crystal & symmetry & system & functional & remark & result & observed \\
\hline
monoclinic Si(NH3)H3I & P21/m, no. 11 & - & PBE+D3 & - & ρ_calc 2.44 g/cm^3 & - \\
KLuTe2 & P63/mmc & - & HSE06 hybrid DFT & - & calculated minimum direct band gap 2.60 eV & - \\
tetragonal SrMgPF & P4/nmm, no. 129 & - & r2SCAN meta-GGA & - & mean atomic volume 19.8 Å³/atom & - \\
tetragonal RhVO4 (rhodium vanadium oxide) & I41md, no. 109 & gap: own, wavelength: 589, thickness: 500 & r2SCAN meta-GGA & - & birefringence Δn at 589 nm 1.172 & - \\
orthorhombic NaAlSiS4 & I222, no. 23 & - & r²SCAN, for one domain at 0 K & - & magnitude of d_33 along [001] 0.0 pC/N & - \\
rock-salt NaCl & Fm-3m & - & GW (G0W0 from PBE) & - & calculated smallest direct gap 8.087 eV & band gap = 8.5 eV \\
rhombohedral Re3N (rhenium nitride) & R3m, no. 160 & - & r2SCAN meta-GGA & - & ρ_calc 19.42 g/cm^3; E_compound − E_competing phases 110 meV/atom; cohesion energy 6.85 eV atom⁻¹; density of states at the Fermi level 0.54 per eV per atom & - \\
NaCa2AuBi2 & P3m1 & - & r2SCAN meta-GGA & - & ρ_calc 7.17 g/cm^3; E_compound − E_competing phases 101 meV/atom; cohesion energy 2.93 eV atom⁻¹; density of states at the Fermi level 0.02 per eV per atom & - \\
monoclinic BiTaO4 (bismuth tantalum oxide) & C2/c, no. 15 & - & r²SCAN+rVV10 & - & E_compound − E_competing phases 33 meV/atom & - \\
monoclinic NaSbS2 & - & temperature: 300, bands: hse06, carriers: holes, doping: 19 & AMSET (r²SCAN's bands fitted to HSE06's, with spin-orbit coupling) & - & hole mobility at 300 K (AMSET) 43 cm2/V·s; hole mobility μ_h at 300 K along the second-highest-mobility axis (AMSET) 49 cm2/V·s; polar optical phonon (POP) fraction of intrinsic hole scattering at 300 K 98 %; hole POP scattering rate at 300 K (undoped crystal) 99.8 per ps; μ_h (p = 10¹⁹ cm⁻³, 300 K, AMSET) 64 cm2/V·s; AMSET-predicted p-type electrical conductivity at a carrier density of 10¹⁹ cm⁻³ and T = 300 K 102 S/cm & - \\
hexagonal intermetallic ThPt3Al2 & P6/mmm, no. 191 & - & r²SCAN+rVV10 & - & mean atomic volume 17.7 Å³/atom & - \\
tetragonal ThNiSi3 (thorium nickel silicide) & I4mm, no. 107 & - & r2SCAN meta-GGA & - & calculated E_g 0.00 eV & - \\
rock-salt SrSe & Fm-3m, no. 225 & - & DFT (PBE) & without LO-TO splitting & highest Γ-point phonon frequency 127 1/cm & zone-centre TO phonon = 141 cm⁻¹ \\
cubic SnS (tin sulfide) & P213, no. 198 & - & r²SCAN, averaged at 300 K & - & direction-averaged hole mass 0.89 mₑ & SnS (orthorhombic, Pnma): hole mass = 0.95 m_e (density-of-states) \\
trigonal Mo2B7 (molybdenum boride) & P-3m1, no. 164 & - & r2SCAN meta-GGA & - & total magnetic moment per atom 0.00 μB per atom & - \\
trigonal CaEuSi4 (calcium europium silicide) & P-3m1, no. 164 & - & r2SCAN meta-GGA & - & ρ_calc 3.94 g/cm^3; E_compound − E_competing phases 43 meV/atom; cohesion energy 4.28 eV atom⁻¹; density of states at the Fermi level 0.27 per eV per atom & - \\